compound & symmetry & system & method & remark & result & experimental value \\
\hline
Ba3Pt7Al2 & R-3m, no. 166 & - & DFT-r2SCAN & - & DOS at the Fermi level (SOC included) 0.40 per eV per atom & - \\
YbMg2Sb2 & P-3m1 & holes & HSE06 + spin-orbit coupling & - & absolute Seebeck coefficient S(T = 600 K) at doping level N = 1e+18 cm⁻³ 452 μV/K; absolute Seebeck coefficient S(T = 600 K) at doping level N = 1e+19 cm⁻³ 274 μV/K; absolute Seebeck coefficient S(T = 600 K) at doping level N = 1e+20 cm⁻³ 138 μV/K; absolute Seebeck coefficient S(T = 600 K) at doping level N = 1e+21 cm⁻³ 71 μV/K & - \\
Rb2TiBr2Cl4 & I4/mmm & - & DFT-HSE06 & - & calculated band gap 2.95 eV & - \\
MgHgO2 & C2/c, no. 15 & - & DFT-r2SCAN & - & modulus of rigidity (G) 43.5 GPa; elastic modulus 114 GPa; Poisson's ratio ν 0.32; crystal density 8.19 g/cm^3; bulk modulus under hydrostatic loading 97.8 GPa; A^U 3.2 & - \\
Zr4Os2N & Fd-3m, no. 227 & - & DFT-r2SCAN & - & crystal density 10.61 g/cm^3; formation energy with respect to competing phases 32 meV per atom; cohesive energy 7.17 eV/atom; total DOS at the Fermi energy 0.33 per eV per atom & - \\
Sb4Te3 & R-3m & (0001) surface & r²SCAN+D4 & - & work function φ 4.40 eV & - \\
Mg5SSe4 & I4/mmm & +1.5% biaxial strain in the (001) plane, other dimensions held & evGW@r²SCAN & - & calculated band gap 3.42 eV & - \\
Tl5V3Cl12 & P-62m, no. 189 & - & r²SCAN+U+rVV10 & - & d ln M/d ln V -0.03; bulk modulus under hydrostatic loading 28.8 GPa & - \\
Fe3Si(111)/SrMg2Sb2(0001) contact & - & - & r²SCAN+rVV10 with HSE06 band edges & this method failed a lab check: a barrier's change between two metals on one substrate & n-type barrier height 0.59 eV; p-type barrier height 0.71 eV & - \\
CaLaRhAu & Amm2, no. 38 & - & DFT-r2SCAN & - & real part of the dielectric constant at a wavelength of 633 nm -2.4; imaginary part of the dielectric function at 633 nm 20 & - \\
Ca5SeS4 & C2/m, no. 12 & for T = 300 K & DFT-r2SCAN & - & intragranular κ_lat along the a axis (grain size 100 nm) 5.9 W m⁻¹ K⁻¹; single-grain lattice thermal conductivity κl (b axis, 100 nm grain) 7.7 W m⁻¹ K⁻¹; κL along c in a single 100 nm grain 5.6 W m⁻¹ K⁻¹ & - \\
NiSi2O5 & C2/c, no. 15 & - & r²SCAN+U & the magnetic order is undecided & maximum atomic magnetic moment μ_max 1.71 Bohr magnetons; saturation magnetic polarisation Js 0.28 T; magnetic energy difference ΔE = E_other − EFM (lowest-energy other order) 0.0 meV per magnetic atom & - \\
Ni2Mn3W(PO4)6 & P1, no. 1 & - & r²SCAN+U & - & electron effective mass m* 2.30 m₀ & - \\
CuMn2O3 & Cm, no. 8 & - & r²SCAN+U & - & maximum atomic magnetic moment μ_max 3.88 Bohr magnetons; saturation magnetic polarisation Js 0.00 T; magnetic energy difference ΔE = E_other − EFM (lowest-energy other order) -89 meV per magnetic atom & - \\
Ca3N2 & I4/m, no. 87 & - & DFT-r2SCAN & - & average volume per atom 18.8 A^3/atom & - \\
Cs2KLuCl6 & Fm-3m & - & r²SCAN+rVV10 & - & electron effective mass mn* (density of states) 0.68 m₀; electron effective density of states (Nc) at room temperature 1.4e+19 cm^-3; CB1–CB2 separation 0.00 eV; effective mass (holes) 3.1 m₀; density of states effective mass of holes 11 m₀; valence-band effective DOS at room temperature 8.7e+20 cm^-3 & - \\
AgHg2AlSe4 & I-42m, no. 121 & holes & HSE06 + spin-orbit coupling & - & absolute Seebeck coefficient S(T = 900 K) at doping level N = 1e+18 cm⁻³ 580 μV/K; absolute Seebeck coefficient S(T = 900 K) at doping level N = 1e+19 cm⁻³ 546 μV/K; absolute Seebeck coefficient S(T = 900 K) at doping level N = 1e+20 cm⁻³ 352 μV/K; absolute Seebeck coefficient S(T = 900 K) at doping level N = 1e+21 cm⁻³ 171 μV/K & - \\
SrRuO3 & C2/m, no. 12 & for T = 600 K & DFT-r2SCAN & - & median group velocity vg of the heat carriers in the direction of maximum thermal conductivity 2.7 km/s; τ_median of heat carriers along the axis of largest κ 2.2 ps & - \\
Sc2RuInC & P4/mmm, no. 123 & - & DFT-r2SCAN & - & bare plasma frequency ωpl 4.54 eV; Fermi-surface rms average of vF 5.04 ×10⁵ m/s; bulk resistivity × electron mean free path 12.4 ×10⁻¹⁶ Ω m²; smallest intraband plasma frequency 4.29 eV; maximum Drude plasma frequency 5.01 eV; resistivity × MFP along the best axis 10.1 ×10⁻¹⁶ Ω m² & - \\
Nb0.61Si0.39Ox glass & - & - & r²SCAN+rVV10 & a learned potential made the glass; the cells have voids & volumetric mass density 3.35 g/cm^3 & - \\
K3In2Br5 & I4/mmm, no. 139 & under +1.12% shear between [110] and [001] & CAM-B3LYP & - & minimum optical phonon frequency ω_min at the Γ point (imaginary modes negative) 18.20 cm-1 & - \\
BaScMgSn2 & I-4m2, no. 119 & Sn-119 Moessbauer spectrometry & DFT-r2SCAN & - & isomer shift (IS) at the Sn site relative to CaSnO3 or SnO2 1.92 mm/s; QS(Sn) 1.86 mm/s; principal EFG component Vzz at the Sn site -20.2 ×10²¹ V/m²; tin electric field gradient (EFG) asymmetry parameter 0.84 & - \\
Ta2PdSe7 & C2/m, no. 12 & - & r²SCAN+rVV10 & - & average volume per atom 22.4 A^3/atom & - \\
Ti4SiC2Sb & P-6m2, no. 187 & - & DFT-r2SCAN & - & L* 75; CIELAB a* -3; b* (CIELAB color) 7; CIELAB chroma C* 8 & - \\
MoNiP8 & P-31c & - & DFT-r2SCAN & - & Mo 4d projected DOS at the Fermi level (states/eV per Mo atom) 0.32; Ni 3d projected DOS at the Fermi level (states/eV per Ni atom) 0.14; P 3p projected DOS at the Fermi level (states/eV per P atom) 0.091 & - \\
cubic GeTe(111)/ZnGeO3(0001) heterostructure & - & - & r²SCAN+rVV10 with HSE06 band edges & - & ΔEv (film relative to the substrate) 3.68 eV; ΔEc (film relative to the substrate) -0.498 eV & - \\
Zn2Hg4Se3S3 & P1, no. 1 & fixed Cd2Hg4Se3S3 cell & PET-OMAD-S (machine-learned potential) & - & minimum optical phonon frequency ω_min at the Γ point (imaginary modes negative) 27.25 cm-1 & - \\
CaIr2P2 & P3221, no. 154 & - & r²SCAN + spin-orbit coupling & The undoped crystal's own electrons and holes change the coefficient by 10 μV/K or more up to 10¹⁸ per cm³ at 300 K, up to 10²⁰ at 600 K and up to 10²⁰ at 900 K, and the second set's often at heavier doping and lower temperature too. Those values, of which some even have their sign reversed, hang on the gap, and on giving electrons and holes the same relaxation time. r2SCAN usually makes a gap too narrow. HSE06 gives these bands a gap of 0.57 eV & Seebeck tensor component Saa at room temperature without doping -186 μV/K; Seebeck tensor component Saa at 600 K without doping -158 μV/K; Seebeck tensor component Saa at 900 K without doping -140 μV/K; intrinsic Seebeck coefficient along the c axis at room temperature 189 μV/K; intrinsic Seebeck coefficient along the c axis at 600 K 83 μV/K; intrinsic Seebeck coefficient along the c axis at 900 K 36 μV/K & - \\
gamma-Ni2SiO4 & - & (111)-plane biaxial strain: +3% & DFT-PBEsol & - & highest spin magnetic moment among all atomic sites 1.582 Bohr magnetons; strain-induced change in total energy 16.70 meV per atom; average in-plane stress (tensile positive) 9.497 GPa & unstrained Ni2SiO4 (Pnma): ordered moment = 2.03 μB (for Ni, 2 K, neutron powder diffraction) \\
Na2CrO4 & Cmcm, no. 63 & holes & r²SCAN + spin-orbit coupling & - & absolute Seebeck coefficient S(T = 300 K) at doping level N = 1e+18 cm⁻³ 670 μV/K; absolute Seebeck coefficient S(T = 300 K) at doping level N = 1e+19 cm⁻³ 472 μV/K; absolute Seebeck coefficient S(T = 300 K) at doping level N = 1e+20 cm⁻³ 279 μV/K; absolute Seebeck coefficient S(T = 300 K) at doping level N = 1e+21 cm⁻³ 127 μV/K & - \\
TlSnI3 & R-3, no. 148 & - & DFT-r2SCAN & - & minimum optical phonon frequency ω_min at the Γ point (imaginary modes negative) 19.66 cm-1 & - \\
BiScSe3 & R3m, no. 160 & - & r²SCAN+rVV10 and r²SCAN & - & strongest infrared line wavenumber 202 cm-1; intensity of the strongest IR band 1103 km/mol; total infrared intensity 2255 km/mol; highest LO frequency of the IR-active modes 279 cm-1 & - \\